{"formula": "Y2TeO6", "sg": "P212121", "xc": "r²SCAN shifted to the HSE06 gap", "refractive index at long wavelengths": 1.88, "electronic permittivity": 3.55, "refractive index at 589 nm": 1.91, "birefringence at long wavelengths": 0.016, "birefringence at 589 nm": 0.017, "Abbe number": 49}
{"formula": "orthorhombic La₃CoGa₁₀", "sg": "Pmmm", "xc": "r²SCAN", "reflectance (450 nm) [%]": 53, "reflectance (550 nm) [%]": 54, "reflectance (633 nm) [%]": 53, "reflectance (650 nm) [%]": 53}
{"formula": "tetragonal LiTlFeBr₄", "sg": "I4̄", "xc": "r²SCAN+U+rVV10 shifted to the HSE06 gap", "refractive index at 589 nm (across c)": 1.98, "refractive index at 589 nm (along c)": 1.91}
{"formula": "CoPt2Ni2", "sg": "I4mm", "case": "Pb substituting for Pt (next to 4 Co, 4 Ni and 4 Pt), 1 in 10", "xc": "SOGGA11", "remark": "doubtful: it includes the strain energy of another functional's geometry", "substitution energy [eV]": 0.83}
{"formula": "SrAuBi", "sg": "P-6m2", "xc": "rSCAN", "remark": "doubtful: it includes the strain energy of another functional's geometry", "formation energy [eV/atom]": -0.79}
{"formula": "orthorhombic Nb₈Al", "sg": "Fmmm", "xc": "r²SCAN", "states at the Fermi level per eV per atom of its element (Nb 4d)": 0.90, "states at the Fermi level per eV per atom of its element (Al 3p)": 0.28}
{"formula": "monoclinic BaAlTaO₅", "sg": "C2/c", "xc": "r²SCAN shifted to the HSE06 gap", "onset of direct absorption at 1 per μm [eV]": 5.45, "computed onset above band gap [eV]": 0.19, "onset of direct absorption at 10 per μm [eV]": 5.78, "direct absorption at 589 nm [per μm]": 0.00, "efficiency of an ideal solar cell 0.5 μm thick by direct absorption [%]": 0.0}
{"formula": "monoclinic CuMoO₃", "sg": "C2/c", "xc": "a test of r²SCAN+U's magnetic order (no splitting calculated)", "remark": "not an altermagnet", "mean altermagnetic splitting in HSE06 [eV]": 0.000}
{"formula": "cubic ScRhBi", "sg": "F4̄3m", "xc": "r²SCAN", "permittivity at 633 nm (ε1)": 17, "permittivity at 633 nm (ε2)": 7.3}
{"formula": "triclinic CsSb₂S₄", "sg": "P1̄", "case": "neutral S-site vacancy", "xc": "r²SCAN+rVV10", "change of the net moment by a vacancy [μB]": 0.00}
{"formula": "tetragonal Mg₈In", "sg": "I4/mmm", "xc": "r²SCAN", "nearest neighbours (Mg–Mg) [Å]": 3.14, "nearest neighbours (Mg–In) [Å]": 3.15}
{"formula": "tetragonal CdTh₅Te₄", "sg": "P4/mmm", "xc": "r²SCAN+rVV10", "bulk modulus [GPa]": 85}
{"formula": "orthorhombic SrCuF₄", "sg": "Pnma", "xc": "r²SCAN+rVV10", "volume [Å³/atom]": 13.6, "measured": "SrCuF4 (I4/mcm): volume 14.16 Å³/atom (diffraction)"}
{"formula": "triclinic MnIn(BO₃)₂", "sg": "P1̄", "case": "temperature: 300 K", "xc": "r²SCAN+U", "lattice thermal conductivity within one 100 nm grain (a) [W/(m K)]": 9.5, "lattice thermal conductivity within one 100 nm grain (b) [W/(m K)]": 7.8, "lattice thermal conductivity within one 100 nm grain (c) [W/(m K)]": 6.9}
{"formula": "tetragonal Sr₅Zn₄Al", "sg": "P4/mmm", "xc": "r²SCAN", "states at the Fermi level per eV per atom of its element (Sr 4d)": 0.70, "states at the Fermi level per eV per atom of its element (Zn 3d)": 0.004, "states at the Fermi level per eV per atom of its element (Al 3p)": 0.72}
{"formula": "Zn5Se3STe", "sg": "Cm", "case": "-1% biaxial strain in the (001) plane", "xc": "r²SCAN", "lowest optical phonon at the zone centre (negative if imaginary) [cm⁻¹]": 48.76, "mean electronic relative permittivity": 6.548, "long-wavelength refractive index (mean over directions)": 2.559}
{"formula": "largely disordered Pt₃Zr/amorphous ZrO₂ interface, with 7 interfacial O atoms per nm²", "xc": "r²SCAN with HSE06 band edges", "remark": "a learned potential made the glass; doubtful", "hole barrier [eV]": 2.625}
{"formula": "orthorhombic Rb₄OICl", "sg": "Cmcm", "xc": "r²SCAN+rVV10", "energy above hull [meV/atom]": 39, "cohesive energy [eV/atom]": 2.89, "density [g/cm³]": 3.40, "formation energy with spin-orbit coupling [eV/atom]": -1.607}
{"formula": "rhombohedral Sc₄PdAgZn₂", "sg": "R3̄m", "xc": "r²SCAN", "colour CIELAB (L*)": 68, "colour CIELAB (a*)": 6, "colour CIELAB (b*)": 1, "colour CIELAB (C*)": 6}
{"formula": "K3Pu2ZrS6", "sg": "C2/m", "xc": "r²SCAN+rVV10", "volume [Å³/atom]": 25.3}
{"formula": "Na3Rh(NO2)6", "sg": "R-3m", "xc": "r²SCAN", "highest polar longitudinal frequency [cm-1]": 1538}
{"formula": "cubic Ti₄Co₇Ge₆", "sg": "Im3̄m", "xc": "r²SCAN", "rms displacement along one axis at 0 K (Ti) [Å]": 0.046, "rms displacement along one axis at 0 K (Co) [Å]": 0.039, "rms displacement along one axis at 0 K (Ge) [Å]": 0.037}
{"formula": "rhombohedral NaCu₃Se₂", "sg": "R3̄m", "xc": "PET-OMat-S (machine-learned potential)", "formation energy [eV/atom]": -0.28}
{"formula": "orthorhombic La₅ON₄", "sg": "Immm", "xc": "r²SCAN", "unscreened plasma energy of free electrons [eV]": 3.33, "least unscreened plasma energy over polarisations [eV]": 2.98, "lowest plasmon [eV]": 1.30, "interband onset [eV]": 1.75, "width of clear window above plasmon [eV]": 0.46, "sunlight absorbed by an opaque piece [%]": 67}
{"formula": "cubic KY₃F₁₀", "case": "temperature: 300 K", "xc": "r²SCAN", "median free path (heat carriers) [nm]": 34, "median speed (heat carriers) [km/s]": 2.9, "median lifetime (heat carriers) [ps]": 7.5}
{"formula": "hexagonal Zr₃Pd₂CuZn₃", "sg": "P6̄2m", "xc": "r²SCAN", "states at the Fermi level per eV per atom of its element (Zr 4d)": 1.13, "states at the Fermi level per eV per atom of its element (Pd 4d)": 0.16, "states at the Fermi level per eV per atom of its element (Cu 3d)": 0.11, "states at the Fermi level per eV per atom of its element (Zn 3d)": 0.011}
{"formula": "trigonal Mg₆Rh₂Ag", "sg": "P3̄m1", "xc": "r²SCAN", "states at the Fermi level [per eV per atom]": 0.48}
{"formula": "cubic Cu₂O (cuprous oxide)", "sg": "Pn3̄m", "case": "vacancy-Mg pair (V_O–Mg_Cu)", "xc": "HSE", "remark": "Mg_Cu–v_O(+1) has rearranged away from the named sites", "binding energy (positive if they attract) (Fermi level at the valence band's top) [eV]": 0.22, "binding energy (positive if they attract) (Fermi level at mid-gap) [eV]": 0.22}
{"formula": "hexagonal Hf₃Pt₂NiAl₃", "sg": "P6̄2m", "case": "under uniaxial strain of +0.8% in the [0001] direction", "xc": "MS-PBEl", "computed band gap [eV]": 0.00}
{"formula": "orthorhombic Tl₃InF₄", "sg": "Pmn2₁", "xc": "r²SCAN+rVV10", "volume [Å³/atom]": 20.1}
{"formula": "triclinic C₁₂H₁₂CdCl₂N₂O₂", "sg": "P1̄", "xc": "r²SCAN+rVV10", "field gradient Vzz (O) [×10²¹ V/m²]": 15.9, "field gradient's asymmetry (O)": 0.66, "quadrupole coupling size (O) [MHz]": 9.85, "highest NQR line (O) [MHz]": 2.76, "field gradient Vzz (Cl) [×10²¹ V/m²]": -7.89, "field gradient's asymmetry (Cl)": 0.50}
{"formula": "monoclinic Ni₃Au₂Zn₄", "sg": "C2/m", "xc": "r²SCAN", "states at the Fermi level [per eV per atom]": 0.42}